Reported measurements

compound	conventional cell volume (measured) [Å³]
Ba2InPaO6 (Fm-3m, 40 atoms per cell, X-ray powder camera)	635.2
K2Re3S6 (C2/c, Z = 8, diffraction)	1886
Hf5Sb3Zn (Hf5Sn3Cu type, P63/mcm, Z = 2)	360.8
SiAg6SO8 (I41/amd, Z = 4, diffraction)	880.2
CeTe (Fm-3m, 8 atoms per cell)	257.4
N (β, hP4, P63/mmc, 4 atoms per cell, above 35.6 K)	93.98
Sr2ZnMoO6 (I4/m, 20 atoms per cell, diffraction)	249.3
Cs7O (P-6m2, 24 atoms per cell, diffraction)	2090
CsSmMnSe3 (Cmcm, 24 atoms per cell, 153 K, diffraction)	751.7
Ba2TbNbO6 (I4/m, Z = 2, diffraction)	303.7
Cu2HgSnSe4 (stannite, I-42m, Z = 2, 300 K)	388.6
NaSbO3 (cubic, Fd-3m, Z = 16)	1061
In2Ag (γ, CuAl2 type (C16), I4/mcm, 12 atoms per cell)	264.3
AgReO4 (scheelite, I41/a, 24 atoms per cell)	341.4
LuInCu4 (F-43m, Z = 4, powder XRD)	365.2
VSe (NiAs type, P63/mmc, 4 atoms per cell)	66.34
CeOs4As12 (filled skutterudite, Im-3, Z = 2)	619.5
NbAl3 (TiAl3 type, I4/mmm, 16 atoms per cell, face-centred tetragonal cell)	254.3
YbBr2 (Pbcn, 12 atoms per cell, single crystal, 293 K, single-crystal X-ray diffraction)	399.1
K2UF6 (β1, P-62m, 9 atoms per cell)	140
Sn4Pt (Ccce, Z = 4, diffraction)	467.8
Al2Cu2Bi2S3Cl8 (P63/m, 34 atoms per cell, single crystal, single-crystal X-ray diffraction)	851.3
Hf(BH4)4 (cubic, P-43m, 21 atoms per cell)	197.8
Na5Al3F14 (chiolite, P4/mnc, Z = 2, powder, 298 K, X-ray diffraction)	509.1
LaFeO3 (orthorhombic perovskite, Pnma, Z = 4, ceramic, 300 K, Pnma setting, powder XRD)	242.8
ZrNCl (R-3m, hexagonal axes, Z = 6, diffraction)	311.3
CoSe2 (Pa-3, Z = 4)	201.1
K3SnHF8 (C2/c, 52 atoms per cell, diffraction)	840.6
KEu2Si4O10F (P21/c, 72 atoms per cell, diffraction)	1051
TlSr2CaCu2O7 (tetragonal, P4/mmm, Z = 1)	175.8
VBiO4 (C2/c, 24 atoms per cell, 4 K, diffraction)	310.4
SiO2 (stishovite, P42/mnm, Z = 2)	46.6